According to r²SCAN, C14 Laves phase NbFe2 (P63/mmc) has a volume per atom of 13.7 A^3/atom.
At the r²SCAN level, InSnCu$_2$ (P$\bar{6}$m2) (1/1 superlattice) shows a volume per atom of 18.4 A^3/atom.
At the GAM level, In$_4$NAs$_3$ (Pmm2) shows a volume per atom of 26.8 A^3/atom.
At the r²SCAN level, Sm$_3$Ru$_2$Ge$_4$ (C2/m) shows a volume per atom of 20.6 A^3/atom. Experiment gives it a volume of 20.09 Å³/atom (diffraction).
At the SevenNet-l3i5 (machine-learned potential) level, Hf$_3$AgCu$_2$ (P4/mmm) shows a volume per atom of 17.8 A^3/atom.
According to r²SCAN, CrNi$_4$ (I4/m) has a volume per atom of 10.8 A^3/atom.
According to GGA-PBEsol, Zr$_6$AlCrO$_2$ (Amm2) (under 4 GPa) has a volume per atom of 16.0 A^3/atom.
At the r2SCAN+U level, Cu$_2$V$_2$O$_7$ (C2/c) shows a volume per atom of 12.0 A^3/atom. As measured, it has a volume of 13.30 Å³/atom (diffraction).
At the GGA-PBEsol level, rock-salt AlN ((111) in-plane biaxial strain of -1.5%) shows a volume per atom of 8.1 A^3/atom. Experiment gives unstrained AlN (P63mc) a volume of 10.43 Å³/atom (diffraction).
At the r²SCAN level, ordered Cd$_{0.4}$Zn$_{0.6}$Se (R3m) shows a volume per atom of 25.1 A^3/atom.
According to BEEF-vdW, Li2MgIr3Ni3Ga3 (Imm2) has a volume per atom of 13.1 A^3/atom.
At the r²SCAN level, Ba$_3$Ho$_2$WO$_9$ (P$\bar{3}$m1) shows a volume per atom of 15.4 A^3/atom.